Task: estimate the DFT-PBE result for zinc-blende CdTe (space group F-43m) (remark: without LO-TO splitting).
Answer: highest zone-center phonon 130 cm⁻¹
Measurements on CdTe (F-43m) find a highest zone-centre phonon of 141 cm⁻¹ (Raman scattering).

Task: estimate the DFT (r2SCAN) result for the (10-10) Ir5Ga surface (space group P63/mcm).
Answer: surface energy 2.36 J/m²